Simulation summary

formula  symmetry  system  functional  calculated bandgap [eV]  measured
Ca2Sn3O8  C2/m  -  an optimally tuned hybrid with spin-orbit coupling  5.30  -
Ga3CuNi4La2  P-4m2, tetragonal  -  r²SCAN  0.00  -
GeGaSbSe  P3m1, trigonal  -  HSE06+D3(BJ)  0.45  -
Co2MnSc2  Immm, orthorhombic  -  r²SCAN  0.00  -
chalcopyrite copper aluminum ditelluride  -  -  HSE06+D3  2.26  band gap 2.06 eV (approximate)
Zn8Te7S  P3m1, trigonal  -  PBEsol  0.95  -
NiInO3 (11-20) surface  R3c, rhombohedral  d_slab = 10.4 Å  PBEsol+DMFT  0.00  -
tetragonal indium monotelluride  -  -  HSE06  0.14  band gap 0.4 eV (tetragonal TlSe-type, 77 K, scanning tunnelling spectroscopy)
C24H34N2O10  P-1  -  HSE06  3.91  -
Cu2AgPSe4  I-42m, tetragonal  -  HSE06  1.25  -
InMn2CsBr6  C2/c, monoclinic  -  r2SCAN+U+rVV10  3.17  -
ScO(OH)  Pmn21  -  HSE06  6.32  -
NbIrMgO6  P4_2nm, tetragonal  -  HSE06  1.57  -
C6H3F3  C2/c, monoclinic  -  HSE06  5.54  -
Sr4OSe3  P4/mmm, tetragonal  -  HSE06  2.66  -
NiIr5  P4/mmm, tetragonal  -  r²SCAN  0.00  -